First-principles data

Ca2FeN2 (space group C2/m) | PBEsol (remark: not the ground state) | avg. distance from Fe to its 3 NNs 1.820 angstrom
delafossite CuAlO2 (space group R-3m), +2% axial strain in the [1-100] direction | PET-OMAD-S+D3(BJ) (machine-learned potential) | elastic strain energy 3.259 meV per atom | σ (uniaxial, tension positive) 5.283 GPa
SrGeRuO5 (space group C2/c), evaluated at temperature T = 600 K | r2SCAN | phonon frequency below which 50% of the heat is carried 64 cm^-1 | phonon frequency below which 90% of the heat is carried 251 cm^-1
MgZn2O3 (space group Immm) | r2SCAN + SOC | electronic band gap at the r2SCAN+SOC level 2.41 eV; vs experiment: MgZn2O3 (alloy, P63mc): band gap = 3.99 eV (film, optical transmission)
Sc2Mg2Ir4B (space group I4/mmm) | r2SCAN | elastic stiffness C11 298 GPa | elastic stiffness C12 79.5 GPa | elastic stiffness C13 114 GPa | elastic stiffness C33 249 GPa | elastic stiffness C44 31.3 GPa | elastic stiffness C66 88.0 GPa
LuCuGa2 (space group Cmcm) | r2SCAN | optical absorption per unit volume of a small spherical particle in water between 400 and 700 nm 13 μm²/μm³ | optical absorption per unit volume of a small spherical particle in water between 700 and 1350 nm 4.4 μm²/μm³
LaCoPdSb2 (space group P4/nmm), (110) surface, 9.0 Å thick film | vdW-DF2 | calculated energy band gap 0.00 eV
LiAgSnCl4 (space group Imma) | r2SCAN+rVV10 | electron DOS mass mde 1.4 m0 | electron effective density of states (Nc) at 300 K 4.1e+19 cm^-3 | energy separation to the next conduction band 0.04 eV | effective mass (holes) 2.4 m0 | density of states effective mass of holes 3.5 m0 | effective density of states at the valence band edge at 300 K 1.7e+20 cm^-3
Ag3AsS4 (space group Pmn21) | r2SCAN | conduction-band effective mass 0.20 m0
K2Pu2Cl7 (space group Cmmm) | r2SCAN+U | mean atoms-in-molecules (AIM) basin volume for K 21.8 Å^3 | mean atoms-in-molecules (AIM) basin volume for Pu 22.4 Å^3 | mean atoms-in-molecules (AIM) basin volume for Cl 33.5 Å^3
ordered PdTe1.6Se0.4 (space group Cm) | r2SCAN+rVV10 | vertical distance between the top and bottom atoms of a layer 3.15 angstrom | layer-to-layer distance in the crystal 5.11 angstrom | d_min (interlayer, atom to atom) 3.27 angstrom
TaAu5 (space group C2/m), at a pressure of 12 GPa | LDA | density of states within about 0.2 eV of the Fermi energy 0.426 states/eV per atom
Ti2Co2Al (space group Immm) | HSE06 | density of states within about 0.2 eV of the Fermi energy 0.381 states/eV per atom | VRH shear modulus G 64.48 GPa | Young's modulus (Voigt–Reuss–Hill average) 172.3 GPa | polycrystalline Poisson's ratio ν (Hill average) 0.336 | aggregate compressional wave velocity VP 6.621 km/s | speed of sound (shear waves, polycrystal) 3.290 km/s
crystalline Hf3ZrC4 on amorphous Al2O3 with 2 O/nm² between them | r2SCAN (remark: a learned potential made the glass; this method failed its lab check) | effective work function (EWF) 5.346 eV
Hf2TiNi4Si4 (space group Immm) | r2SCAN | free-carrier plasma frequency 1.83 eV | r.m.s. Fermi speed 2.85 ×10⁵ m/s | ρλ 53.9 ×10⁻¹⁶ Ω m² | minimum plasma frequency 1.21 eV | largest principal value of ωp 2.09 eV | ρ0λ along the best axis 44.5 ×10⁻¹⁶ Ω m²
cubic BaSnO3 (space group Pm-3m), Sn vacancy (V_Sn), optimal growth conditions for forming the defect | r2SCAN with HSE06 band edges | defect formation energy of the +4 charge state for EF at the valence band edge 3.00 eV | defect formation energy of the +3 charge state for EF at the valence band edge 3.56 eV | defect formation energy of the +1 charge state for EF at the valence band edge 5.28 eV | defect formation energy of the 0 charge state for EF at the valence band edge 6.59 eV | defect formation energy of the -1 charge state for EF at the valence band edge 8.09 eV | defect formation energy of the -2 charge state for EF at the valence band edge 9.69 eV
KIr4Al3As (space group P4/nmm) | r2SCAN+rVV10 | net magnetization 0.00 μB/atom
SrNi3Zn2 (space group P6/mmm) | r2SCAN | absolute value of the nuclear quadrupole coupling constant of nickel 10.4 MHz | highest NQR transition frequency for Ni 5.31 MHz | electric field gradient (EFG) Vzz at zinc nuclei -7.39 ×10²¹ V/m² | Zn-site field-gradient asymmetry parameter 0.00 | absolute value of the nuclear quadrupole coupling constant of zinc 21.8 MHz | highest NQR transition frequency for Zn 6.54 MHz
Ti4AgAu (space group P4/mmm) | r2SCAN | intensity reflection coefficient at 450 nm 59 % | intensity reflection coefficient at 550 nm 60 % | intensity reflection coefficient at 633 nm 59 % | intensity reflection coefficient at 650 nm 59 %
RbPa2Br8 (space group P-1) | r2SCAN+rVV10 | magnetisation μ0M 0.090 T
InGa7As8 (space group F-43m), Pr on In's site, in the growth that favours it most | r2SCAN with HSE06 band edges | defect formation energy of the +2 charge state for EF at the valence band edge 3.09 eV | defect formation energy of the 0 charge state for EF at the valence band edge 2.68 eV
NbVCo3 (space group P-1) | r2SCAN | net magnetization 0.00 μB/atom
Rh3Ag (space group Cmmm) | LDA | calculated energy band gap 0.00 eV
spinel Ge3N4, N antisite on the Ge site (N_Ge), Wyckoff site 8a, x = 0.12, y = 0.12, z = 0.12 | r2SCAN with HSE06 band edges (remark: further charges may be stable) | transition level (+1/−1) above Ev 1.97 eV | transition level (+1/−1) below Ec 1.47 eV